DFT results

Compound  Symmetry  System  Theory  Remark  Result  expt.
Mn2Pd4SnSb  R-3m  Co incorporated on the Mn sublattice, 1/8 substitution  r²SCAN  -  a-axis length 4.526 Å; cell parameter along the c axis 22.17 Å; doped-site bond distance d_avg, averaged over the 8 nearest neighbours 2.787 Å; relative change in volume per atom -0.574 %  -
Ga6AlP7  R3m  Te incorporated on the P sublattice (site 3 of 7), 1/21 substitution  r²SCAN  -  a-axis length 3.884 Å; cell parameter along the c axis 66.43 Å; doped-site bond distance d_avg, averaged over the 4 nearest neighbours 2.662 Å; relative change in volume per atom 1.957 %  -
LaAu2Sn3  C2/m  -  r²SCAN  -  Au–Sn nearest-neighbor distance 2.74 Å; La–Sn nearest-neighbor distance 3.32 Å  -
CaMgTi4O8  Amm2  -  MACE-MPA-0 (machine-learned potential)  -  polycrystalline shear wave velocity 4.029 km s⁻¹; θD^el 613.3 K  -
ThTl4Po4  C2/m  -  r2SCAN+rVV10  -  occupation n_6p per Tl atom 1.2; occupied Tl 6p band center relative to the valence band maximum -3.04 eV; occupation n_6p per Po atom 4.3; occupied Po 6p band center relative to the valence band maximum -1.73 eV  -
Mo3Si on InP(110)  -  -  r2SCAN with HSE06 band edges  this method failed a lab check: a barrier's change between two contacts on one III–V crystal; this method failed a lab check: a barrier's change between two nitrides or other such compounds on Si or Ge  electron Schottky barrier 0.22 eV; hole Schottky barrier 1.11 eV  -
Al5P2As2Sb  R3m  -  rSCAN  doubtful: it includes the strain energy of another functional's geometry  ΔHf -0.57 eV atom⁻¹  -
MgB2GeN4  I-42m  at 16 GPa  PBEsol  -  lowest zone-center optical phonon frequency (negative if imaginary) 326.4 1/cm; average high-frequency dielectric constant 5.261; polarization-averaged long-wavelength refractive index 2.294; Δn (ne − no) 0.099  -
Ba4SrBi3O12  C2/m  -  r²SCAN  -  unscreened free-carrier plasma energy ħω_p 1.83 eV; minimum unscreened ħω_p over polarizations 0.11 eV; lowest plasmon energy ħω_pl 1.01 eV; interband absorption edge 1.86 eV; width of the transparency window above the plasmon 0.86 eV; solar energy absorption of an opaque layer 79 %  -
CdGaPS  R3m  H interstitial  r2SCAN with HSE06 band edges  -  (1+/1−) CTL above the VBM 1.65 eV; (1+/1−) CTL below the CBM 0.48 eV  -
Cu4Ga3AlTe8  C2  (001) slab  r2SCAN+rVV10  -  specific surface energy 0.50 J/m^2  -
Heusler ScPd2In  -  Ni incorporated on the Pd sublattice, 1/16 substitution  HSE06  -  electronic density of states near the Fermi level (within about 0.4 eV) 0.404 states/eV per atom  -
Y5Ge3  P6_3/mcm  As as a dilute alloying solute  r²SCAN  it replaces Ge; with a chemical potential of -2.47 eV for the replaced atom  solution energy relative to the elemental solute -3.41 eV  -
SmYBr3  C2/m  -  r2SCAN+rVV10  -  electron effective mass 1.80 m0  -
chalcopyrite zinc tin nitride  I-42d  (101) slab, top layer half a layer of N, then Zn, N and Sn  r²SCAN  -  outward displacement of the outermost N atoms relative to the slab centre -0.06 Å  -
CaCdO2  R-3m  -  r²SCAN  -  cell volume per atom 13.3 A^3/atom  -
NiPt2Zn  Cmmm  -  r²SCAN  -  elastic stiffness C11 358 GPa; elastic stiffness C12 181 GPa; elastic stiffness C13 118 GPa; elastic stiffness C22 253 GPa; elastic stiffness C23 182 GPa; elastic stiffness C33 353 GPa  -
Ta6NiPt3  Amm2  (100) plane strained biaxially by -1.5%  PBEsol  -  longest center-to-vertex distance in the Pt coordination polyhedron 3.285 Å; strain along the (100) plane normal 1.243 %  -
K2RuW3O12  R-3m  -  r²SCAN  -  net magnetization 0.00 μB per atom  -
Ti2Fe2Co7Au  Pm  far pair  PBEsol  doubtful  electronic density of states near the Fermi level (within about 0.4 eV) 1.131 states/eV per atom; near-EF spin polarization -54.68 %; M_tot per cell 26.06 μ_B; maximum local spin moment 2.834 μ_B; pair interaction energy E_int (negative values indicate attraction) -0.192 eV  -
TaFePt2  I4/mmm  ↑↑ spin arrangement  PBEsol  -  electronic density of states near the Fermi level (within about 0.4 eV) 0.599 states/eV per atom; near-EF spin polarization -47.09 %; maximum local spin moment 2.296 μ_B  -
krausite (KFe(SO4)2·H2O)  -  -  r2SCAN+U  -  avg. Bader charge (K) 0.91 e; avg. Bader charge (Fe) 2.06 e; avg. Bader charge (H) 0.65 e; avg. Bader charge (S) 4.09 e; avg. Bader charge (O) -1.38 e  -
Fm-3m Pd(111) on P41212 SiO2(101)  -  -  r2SCAN+rVV10 with HSE06 band edges  this method failed a lab check: a barrier's change between two metals on one substrate  electron Schottky barrier 3.70 eV; hole Schottky barrier 3.86 eV  Pd on SiO2 (amorphous): Schottky barrier for electrons = 4.2 eV (film)
Sn (100)/1L phosphorene  -  -  r2SCAN+rVV10 with HSE06 band edges  this method failed a lab check: a barrier's change between two contacts, against spectra  electron Schottky barrier 0.499 eV; hole Schottky barrier 1.018 eV  -
ZrPdGe  Pnma  Ge and Pd on each other's sites, charge: 0  r²SCAN  -  site-exchange energy for two neighboring atoms 2.95 eV  -
Sr3Au3In8  Immm  -  r²SCAN  -  interband part of Im ε(ω) at a photon energy of 0.5 eV 49; interband part of Im ε(ω) at a photon energy of 0.75 eV 52; interband part of Im ε(ω) at a photon energy of 1 eV 44; interband part of Im ε(ω) at a photon energy of 1.25 eV 34; interband part of Im ε(ω) at a photon energy of 1.5 eV 25; interband part of Im ε(ω) at a photon energy of 2 eV 26  -
Cr2Ni6Pt  C2/m  -  r²SCAN  -  mean Bader atomic volume of chromium 9.6 Å3; mean Bader atomic volume of nickel 11.2 Å3; mean Bader atomic volume of platinum 17.3 Å3  -
Sr2Ag(AsO4)2  C2/m  -  r²SCAN  without LO-TO splitting  highest optical phonon frequency at Γ 887 1/cm  -
WIr2  Cmcm  -  r²SCAN  -  ΔHf -0.27 eV atom⁻¹  -
dicalcium germanate  I4/mmm  under an applied pressure of 16 GPa  mTASK  -  electron effective mass 0.49 m0  -
Sr5Te4S  I4/mmm  p-type carriers  HSE06 + SOC  -  maximum S²σ/τ at 300 K 2.9 ×10¹⁰ W/(m K² s); maximum S²σ/τ at 600 K 8.6 ×10¹⁰ W/(m K² s); maximum S²σ/τ at 900 K 16 ×10¹⁰ W/(m K² s)  -
KCuO  I4/mmm  -  HISS  -  cell volume per atom 19.8 A^3/atom  volume = 19.82 Å³/atom (diffraction)